Calculated properties

| Compound | Space group | Functional | Remark | Result | expt. |
|---|---|---|---|---|---|
| orthorhombic gadolinium manganite | - | r²SCAN+U | - | volume 12 Å³ per atom | volume 11.59 Å³/atom (diffraction) |
| UO<sub>2</sub>Cl<sub>2</sub> (uranyl chloride) | Pnma | r²SCAN with HSE06 band edges | only lower bounds | p-type limit of E<sub>F</sub> − E<sub>V</sub> 0.83 eV | - |
| Cs<sub>2</sub>Mo<sub>3</sub>O<sub>9</sub>(SeO<sub>3</sub>) | P6<sub>3</sub> | r²SCAN | - | average Cs Bader charge 0.92 e; average Mo Bader charge 2.83 e; average Se Bader charge 2.10 e; average O Bader charge -1.04 e | - |
| NaMgMnCl6 | C2/c | r²SCAN+U shifted to the HSE06 gap | - | calculated offset of the absorption onset above the band gap 0.06 eV; optical absorption edge at 10 μm⁻¹ (direct transitions only) 2.71 eV; coefficient of direct absorption for 589 nm light 0.091 per μm; ideal solar cell efficiency η (thickness L = 0.5 μm, direct absorption) 18.7 % | - |